Measured properties

| formula | volume of the unit cell [Å³], experimental |
|---|---|
| Cu9Al4 (γ2 (D8_3), P-43m, 52 atoms per cell, phase in aluminium bronze) | 656.2 |
| C9H14Br (P-1, 48 atoms per cell, 173 K, diffraction) | 443.3 |
| MgCd3 (Ni3Sn type, P63/mmc, 8 atoms per cell) | 169.4 |
| Nd2O3 (hexagonal, P-3m1, Z = 1, X-ray diffraction) | 76.24 |
| GeO2 (rutile, P42/mnm, Z = 2) | 55.54 |
| ZrV2 (Fd-3m, Z = 8, diffraction) | 413.5 |
| V2Cu2O7 (P-1, 22 atoms per cell, diffraction) | 269.2 |
| NaFe3(SO4)2(OH)6 (natrojarosite, R-3m, hexagonal axes, Z = 3) | 773.4 |